Calculated properties

compound, symmetry, theory, remark, result, experimental value
NH4CaBr3, P21, r²SCAN+rVV10, -, average QTAIM charge of Ca 1.57 e; average QTAIM charge of N -1.15 e; average QTAIM charge of H 0.48 e; average QTAIM charge of Br -0.79 e, -
Pd8AlP2, C2/m, r2SCAN, -, bandwidth of hyperbolic dispersion 0.00 eV; average imaginary part of the interband relative permittivity (800–2500 nm) 40, -
rock-salt lithium iodide, -, r²SCAN0, -, isotropic modulus of rigidity 13.8 GPa; aggregate Young's modulus 33.9 GPa; effective isotropic Poisson ratio 0.229; second-order elastic constant C11 35.8 GPa; second-order elastic constant C12 13.4 GPa; second-order elastic constant C13 13.4 GPa, "shear modulus 10.89 GPa (rock salt, single crystal, 295 K, Hill average of single-crystal constants, ultrasonic pulse), Young's modulus 27.45 GPa (NaCl structure, polycrystal, 298 K, Voigt-Reuss-Hill average of single-crystal constants, from single-crystal elastic constants), Poisson's ratio 0.262 (NaCl structure, polycrystal, 298 K, Voigt-Reuss-Hill average of single-crystal constants, from single-crystal elastic constants), C11 28.5 GPa (300 K), C12 14 GPa (single crystal, 298 K)"
Ni2VSi, P63/mmc, r2SCAN, -, modulus of elasticity in shear 92 GPa; Young modulus 238 GPa, -
P21/c La2Si2O7(001)/P-6m2 WC(10-10) interface, -, r²SCAN+rVV10, an idealized interface; this method failed its lab check, reciprocal of the frozen-ion interface capacitance per unit area 6.1 m²/F; excess equivalent oxide thickness Δt_eq at fixed ionic positions 2.1 Å, -
Zr3Ni3As4, I-43d, r2SCAN, -, As 4p orbital occupancy per atom 3.8; As 4p-band center vs. VBM (occupied states) -3.55 eV, -
C15H12N2O6, P-1, r²SCAN+rVV10, -, C 2p orbital occupancy per atom 2.6; C 2p-band center vs. VBM (occupied states) -4.62 eV; H 1s orbital occupancy per atom 0.7; H 1s-band center vs. VBM (occupied states) -5.06 eV; O 2p orbital occupancy per atom 4.5; O 2p-band center vs. VBM (occupied states) -3.23 eV, -
TaFeCo, Imma, r²SCAN + SOC, -, orbital moment μ_L of Fe for spins parallel to the c axis 0.071 μB; orbital moment μ_L of Co for spins parallel to the c axis 0.124 μB; μ_orb of Ta (spins ∥ b) -0.028 μB; μ_orb of Fe (spins ∥ b) 0.071 μB; μ_orb of Co (spins ∥ b) 0.110 μB, -